Calculated properties

Calculations on CaBiSiO4Cl (space group P2/c, #13) with r²SCAN+rVV10 yield a calculated E_gap of 3.1 eV. Calculations on C7H4BrN (space group P21/c, #14) with r²SCAN+rVV10 yield a CBM effective mass of 3.80 m_0. With r²SCAN with HSE06 band edges, we obtain for a N-for-O substitution (N_{O}) in Al2MoO6 (space group P42/mnm, #136) (Wyckoff site 8j, x = 0.3, y = 0.3, z = 0.33, optimal growth conditions for forming the defect) a defect formation energy at mid-gap of 3.63 eV. With r²SCAN+rVV10, we obtain for MgAu2SiTe4 (space group I-42m, #121) a theoretical density of 6.59 g/cc, a ΔE vs. competing phases of 100 meV/atom and an energy of cohesion of 3.23 eV atom⁻¹. Calculations on SnI4 (space group I-42m, #121) with PBEsol+D3 yield a calculated minimum vertical band gap of 1.685 eV. When SnI4 (Pa-3) is measured, the optical gap is 2.6 eV (film, UV-vis absorption). With PBEsol, we obtain for AlBN2 (space group P-4m2, #115) (under biaxial strain of +0.75% in the (110) plane) a lowest zone-centre optic mode frequency (negative when imaginary) of 418.1 1/cm, a mean phonon thermal conductivity κ_ph at a temperature of 300 K of 110.5 W/mK, a basal-plane (⊥ c) lattice thermal conductivity at T = 300 K of 116.7 W/mK, a c-axis lattice thermal conductivity at 300 K of 97.92 W/mK and a mean phonon thermal conductivity κ_ph at 300 K, excluding phonon-isotope scattering of 113.1 W/mK. Calculations on a Si-for-Ga substitution (Si_{Ga}) in GaAl3N4 (space group P21, #4) (1-in-4 replacement) with HSE06 (remark: doubtful: it includes the strain energy of another functional's geometry) yield a substitution energy of 1.6 eV. Calculations on HfGeF6 (space group Fm-3m) with r2SCAN yield a distance to the convex hull of 116 meV/atom, an energy of cohesion of 5.19 eV atom⁻¹, a theoretical density of 3.98 g/cc and a ΔE_f with SOC of -3.249 eV atom⁻¹. Calculations on WSiC2 (space group R3m, #160) with r²SCAN+rVV10 yield an electronic density of states near the Fermi level (within about 0.2 eV) of 0.392 states/eV per atom and a Fermi-surface average of v_F of 3.491 10⁵ m/s. With PBEsol, we obtain for Ca2Sn2Se3S (space group I4/mmm) a bulk elastic modulus of 56 GPa. With r2SCAN, we obtain for CaRuIn4 (space group Pmma, #51) an unscreened free-electron (Drude) plasma energy of 3.36 eV, a smallest eigenvalue of the unscreened plasma frequency tensor of 2.63 eV, a lowest plasmon frequency of 12.23 eV, a total solar absorptance of an opaque surface of 45 %, a T_vis of a 10 nm film of 18 % and a bandwidth of hyperbolic dispersion of 0.00 eV. Calculations on C17H12ClNO2 (space group P-1, #2) with r²SCAN+rVV10 yield an electron effective mass at 7° from [1−10] of 3.2 m_0, an electron effective mass at 20° from [111] of 16 m_0 and an electron effective mass at 5° from [10−1] of 28 m_0. Calculations on NiPd3O6 (space group Cmmm, #65) with r²SCAN+U (remark: has imaginary modes) yield a largest imaginary phonon frequency of -87 1/cm. Calculations on Ba2FeScO6 (space group Fm-3m, #225) with r²SCAN+U yield a mean on-site force constant Φ_ii of Ba of 135 N/m, a mean on-site force constant Φ_ii of Fe of 385 N/m, a mean on-site force constant Φ_ii of Sc of 182 N/m and a mean on-site force constant Φ_ii of O of 145 N/m. With r²SCAN+U, we obtain for La2FePdO6 (space group C2/m, #12) a CBM effective mass of 0.85 m_0. With MACE-MPA-0 (machine-learned potential), we obtain for CoCu2In2 (space group P3m1, #156) (at 16 GPa) a lowest zone-centre optic mode frequency (negative when imaginary) of 102.8 1/cm.